{"compound": "Cu₂HfO₄", "space_group": "Imma", "method": "r²SCAN", "computed band gap [eV]": 0.00}
{"compound": "InPo", "space_group": "R3m", "method": "HSE06", "computed band gap [eV]": 0.06}
{"compound": "SrRh2Si2", "space_group": "I4/mmm", "method": "r²SCAN", "computed band gap [eV]": 0.00}
{"compound": "CrTeBr", "space_group": "P3m1", "method": "HSE06", "computed band gap [eV]": 1.03}
{"compound": "BiCdInBr₆", "space_group": "P3̄1c", "method": "r²SCAN+rVV10", "computed band gap [eV]": 2.49}
{"compound": "C₁₀H₁₄MgN₄O₈", "space_group": "P1̄", "method": "HSE06+D3", "computed band gap [eV]": 4.82}
{"compound": "Ga5PAs3Sb", "space_group": "Imm2", "method": "sX-LDA", "computed band gap [eV]": 0.78}
{"compound": "Ruddlesden-Popper Sr₂SnO₄", "space_group": "I4/mmm", "method": "HSE06", "computed band gap [eV]": 4.51, "experiment": "Sr2SnO4 (Cmce): optical gap = 4.6 eV (roughly, at an unstated temperature, by optical absorption)"}
{"compound": "Y₂PdAg", "space_group": "Fm3̄m", "method": "HSEsol", "computed band gap [eV]": 0.00}
{"compound": "Y₂SiTe", "space_group": "I4₁/amd", "method": "HSE06", "computed band gap [eV]": 0.00}
{"compound": "Cs₄HBr₂Cl", "space_group": "P2/m", "method": "HSE06", "computed band gap [eV]": 4.35}
{"compound": "Li₄UO₅", "space_group": "I4/m", "system": "+2.25% (001) biaxial strain, out-of-plane dimension fixed", "method": "DD-r²SCANH", "computed band gap [eV]": 5.07}
{"compound": "NaAuUSe3", "space_group": "Cmcm", "method": "HSE06", "computed band gap [eV]": 1.72}
{"compound": "KCuScS₃", "space_group": "P2₁/m", "method": "r²SCAN", "computed band gap [eV]": 0.00}
{"compound": "NaTl₂IrF₆", "space_group": "Fm3̄m", "method": "HSE06", "computed band gap [eV]": 3.65}
{"compound": "MgGaBi", "space_group": "F4̄3m", "method": "HSEsol", "computed band gap [eV]": 0.34}
{"compound": "TlSe-type In₀.₅Ga₀.₅Se", "system": "input structure in space group I4cm", "method": "HSE03", "computed band gap [eV]": 0.00}
{"compound": "CePI", "space_group": "C2/m", "method": "HSE06", "computed band gap [eV]": 0.81}
{"compound": "ZnSnO₃", "system": "nanosheet", "method": "HSE06+D3(BJ)", "computed band gap [eV]": 0.30}
{"compound": "LaTb₄S₆", "space_group": "Cmcm", "method": "r²SCAN", "remark": "4f levels left out", "computed band gap [eV]": 0.00}
{"compound": "Mg₄ZrTaFe₂Rh₈", "space_group": "I4/mmm", "method": "LDA", "computed band gap [eV]": 0.00}
{"compound": "AuInO₂", "space_group": "P6₃/mmc", "method": "r²SCAN", "computed band gap [eV]": 0.29}
{"compound": "Mo2S3", "space_group": "P21/m", "method": "GFN1-xTB (tight binding)", "remark": "doubtful: it relaxed to a cell whose proportions differ from the given one's by over 8%", "computed band gap [eV]": 0.00}
{"compound": "Y₃O₄Br", "space_group": "Cmcm", "method": "HSE06", "computed band gap [eV]": 5.78}
{"compound": "C₂INO", "space_group": "P1̄", "system": "keeping the C₂BrNO lattice", "method": "r²SCAN+D3(BJ)", "computed band gap [eV]": 1.89}
{"compound": "MgZnO2", "space_group": "P4/nmm", "system": "at 2 GPa", "method": "HSE06", "computed band gap [eV]": 3.79, "experiment": "MgZnO2 (alloy, P63mc): band gap = 4.5 eV (film)"}
{"compound": "In", "space_group": "I4/mmm", "system": "-2% uniaxial strain parallel to [001]", "method": "PBEsol", "computed band gap [eV]": 0.00, "experiment": "unstrained In (I4/mmm): band gap = 0 eV (a metal, no gap)"}
{"compound": "InZn", "space_group": "I4₁/amd", "method": "HSE06", "computed band gap [eV]": 0.00}
{"compound": "Rb₂GdInO₄", "space_group": "P3̄m1", "method": "HSE06", "computed band gap [eV]": 3.50}
{"compound": "Mn₃Cr₂Sb(PO₄)₆", "space_group": "P1", "method": "HSE06", "computed band gap [eV]": 1.13}
{"compound": "LiAlSe₂", "space_group": "I4̄2d", "system": "-1.6% uniaxial strain parallel to [100]", "method": "TASK", "computed band gap [eV]": 4.70, "experiment": "unstrained LiAlSe2 (Pna21): band gap = 3.6 eV (powder, optical band gap)"}
{"compound": "C4H8BF4N5", "space_group": "P-1", "method": "HSE06", "computed band gap [eV]": 5.19}